DFT results

1. ScNb$_{3}$C$_{4}$ (space group #65): DFT-r2SCAN density 6.74 g/cm³, energy above competing phases -5 meV/atom, cohesive energy 7.45 eV/atom, states at Fermi level 0.29 per eV per atom
2. Sr$_{5}$Ge$_{7}$ (space group #189): DFT-r2SCAN density 4.78 g/cm³
3. copper(I) sulfide (Cu$_{2}$S) (space group #166): DFT-r2SCAN nearest neighbours (Cu–S) 2.18 Å
4. a-Al$_{40}$O$_{60}$, $\mathrm{O_{i}}$, site-to-site average: DFT-r2SCAN (remark: the same calculation in HSE06 failed its lab check; a learned potential made the glass) transition level above valence band (+1/0) -0.09 eV, transition level above valence band (0/-1) 1.11 eV, transition level above valence band (-1/-2) 1.00 eV, transition level above valence band (0/-2) 1.06 eV
5. double perovskite Sr2AlTaO6 (space group Fm-3m): PET-OMAD-S (machine-learned potential) volume 11.7 Å³ per atom
6. manganese antimonate (MnSb$_{2}$O$_{6}$) (space group #150): r²SCAN+U Curie Weiss temperature -28 K [expt.: Curie-Weiss temperature = -19.6 K (from the magnetic susceptibility, on a powder)]
7. Ti2AsN (space group R3m): DFT-r2SCAN plasma frequency 2.37 eV, rms Fermi velocity 4.19 ×10⁵ m/s, resistivity times mean free path 39.0 ×10⁻¹⁶ Ω m², lowest plasma frequency 2.14 eV, highest plasma frequency 2.48 eV, resistivity times mean free path along best axis 36.7 ×10⁻¹⁶ Ω m²
8. LiSrVF$_{6}$ (space group #163): r²SCAN+U shifted to the HSE06 gap refractive index at long wavelengths 1.45, electronic permittivity 2.12, refractive index at 589 nm 1.46, birefringence at long wavelengths 0.004, birefringence at 589 nm 0.005, Abbe number 81
9. interface between K (110) and CaF$_{2}$ (111): r²SCAN+rVV10 spacing 2.74 Å
10. Ca$_{2}$Ge$_{3}$O$_{8}$ (space group #12): HSE06+BSE refractive index at 589 nm with excitons 1.874
11. Y$_{3}$AuAl$_{3}$ (space group #12): DFT-PBEsol energy of formation -0.59 eV per atom
12. Zr$_{3}$Al (space group #221): DFT-r2SCAN mean Bader charge (Zr) 0.42 e, mean Bader charge (Al) -1.26 e
13. AuPS4 (space group P-1), neutral Au vacancy, site 1h at 0.5 0.5 0.5, Au-rich: r²SCAN+rVV10 defect formation energy 2.18 eV
14. PbV(OH)$_{2}$F$_{3}$ (space group #2): r²SCAN+U+rVV10 electrons per atom (filled shells, O 2p) 5.0, band centre from the valence band top (filled shells, O 2p) -4.64 eV, electrons per atom (filled shells, H 1s) 0.3, band centre from the valence band top (filled shells, H 1s) -7.59 eV, electrons per atom (filled shells, F 2p) 5.6, band centre from the valence band top (filled shells, F 2p) -4.78 eV
15. Mg$_{2}$Pd$_{3}$Hg (space group #65): DFT-r2SCAN states at the Fermi level 0.24 per eV per atom
16. (10-10) Mg$_{3}$La$_{3}$Au$_{2}$In surface (space group #189), 6.5 Å thick film: MS-B86bl (remark: doubtful: it includes the strain energy of another functional's geometry) surface energy 0.98 J/m²